Calculated properties

r²SCAN predicts that CuGa3O6 in Pmna has a density of 5.68 g/cm³, an energy above competing phases of 80 meV/atom and a cohesive energy of 4.59 eV/atom. HSE06 predicts that HgMnSeTe in Cm has a formation energy of -0.6 eV/atom. r²SCAN predicts that BErFe4 in P6/mmm has a field gradient Vzz (B) of -0.68 ×10²¹ V/m², a field gradient's asymmetry (B) of 0.00, a quadrupole coupling size (B) of 0.664 MHz and a highest NQR line (B) of 0.332 MHz. r2SCAN+U gives CsLiNpBr6 in P-31c a computed least direct gap of 2.19 eV and a computed band gap with spin-orbit coupling of 1.98 eV. r2SCAN+rVV10 gives K2Te2Zn in Ibam a computed least direct gap of 2.51 eV. In experiments on K2Te2Zn (Ibam), the band gap is 3.0 eV (powder, optical). r2SCAN+U gives the (110) surface plane of Bi2CrMnO6 in P1 (O-terminated, with O, O and 2 Bi beneath, from the bulk band edges) a surface electron affinity of 3.8 eV. AM05 predicts that AsTa in Cmcm (remark: doubtful: it includes the strain energy of another functional's geometry) has a formation energy of -0.5 eV/atom. r2SCAN+D3(BJ) gives ClF in P2_1/c a volume of 18 Å³/atom. r²SCAN gives InIr2Nb2Sb in I-42d (300 K) a lattice thermal conductivity (a) of 16 W/(m K), a lattice thermal conductivity (b) of 16 W/(m K) and a lattice thermal conductivity (c) of 15 W/(m K). r²SCAN predicts that Pd5TaZn in P4/mmm has a plasma frequency of 3.93 eV, a rms Fermi velocity of 7.06 ×10⁵ m/s, a resistivity times mean free path of 23.3 ×10⁻¹⁶ Ω m², a lowest plasma frequency of 3.17 eV, a highest plasma frequency of 4.27 eV and a resistivity times mean free path along best axis of 20.0 ×10⁻¹⁶ Ω m². PBEsol gives AcCsSe2 in P6_3/mmc a computed smallest direct gap of 2.449 eV. r2SCAN+rVV10 gives La4NSbSn in Cmcm a site moments (Sn) of -0.03 μB. r2SCAN with HSE06 band edges gives a Li antisite on the Ta site (Li_{Ta}) in lithiowodginite (LiO8Ta3) (Wyckoff position 8f (0.24, 0.09, 0.75)) a zero phonon line (electron capture at charge +1) of 3.22 eV, a relaxation energy (electron capture at charge +1) of 1.49 eV, a mean phonon energy (electron capture at charge +1) of 76 meV, a lower bound on the Huang Rhys factor (electron capture at charge +1) of 19.6, a classical barrier to nonradiative capture (electron capture at charge +1) of 0.51 eV and an emission peak if radiative (electron capture at charge +1) of 1.74 eV. r²SCAN gives BGeLiO4 in I-4 a volume of 10 Å³/atom. Experiment gives BGeLiO4 (I-4) a volume of 9.99 Å³/atom (diffraction). r²SCAN gives InNTi3 in Cmmm a formation energy of -1.0 eV/atom. r2SCAN+rVV10 predicts that Cu2SiTe4 in P-42m has a plasma frequency of 3.44 eV, a rms Fermi velocity of 4.22 ×10⁵ m/s, a resistivity times mean free path of 19.1 ×10⁻¹⁶ Ω m², a lowest plasma frequency of 3.32 eV, a highest plasma frequency of 3.68 eV and a resistivity times mean free path along best axis of 16.5 ×10⁻¹⁶ Ω m². r2SCAN+rVV10 gives P42/mnm MoO2(101) on Cmcm Ta3N5(110) a shortest distance across of 1.99 Å and an interface dipole of -0.68 eV. r²SCAN predicts that Th3Pt in Cmcm has a states at the Fermi level of 1.05 per eV per atom. PBEsol gives a neutral Te vacancy (site 1 of 2) in La4IrPdTe2 in P2/m (32-atom cell, from the pure elements) a formation energy of 3.4 eV. r²SCAN predicts that In2BP3O12 in P63/m has a density of 3.84 g/cm³, an energy above competing phases of 11 meV/atom and a cohesive energy of 5.39 eV/atom. As measured, In2BP3O12 (hexagonal) has a density of 3.901 g/cm³ (calculated from X-ray cell). r2SCAN+rVV10 gives Ba2SnBiP in P21/m an electrons per atom (filled shells, Ba 5p) of 6.0, a band centre from the Fermi level (filled shells, Ba 5p) of -13.93 eV, an electrons per atom (filled shells, Sn 5s) of 1.6, a band centre from the Fermi level (filled shells, Sn 5s) of -7.35 eV, an electrons per atom (filled shells, Sn 5p) of 2.8 and an electrons per atom (filled shells, Bi 6s) of 1.8. PBEsol predicts that IrMnNiTa in Pmmm has a formation energy of -0.4 eV/atom. HSE06 gives the Si-O pair (Si_{Ga}–O_{i}) in monoclinic Ga2O3 a binding energy (positive if they attract) (Si_Ga(+1) + O_i(0) → Si_Ga–O_i(+1)) of 0.18 eV and a binding energy (positive if they attract) (Si_Ga(+1) + O_i(-2) → Si_Ga–O_i(-1)) of 1.08 eV. r2SCAN+rVV10 gives F5KRb5 in C2/m a nearest neighbours (K–F) of 2.68 Å and a nearest neighbours (Rb–F) of 2.75 Å.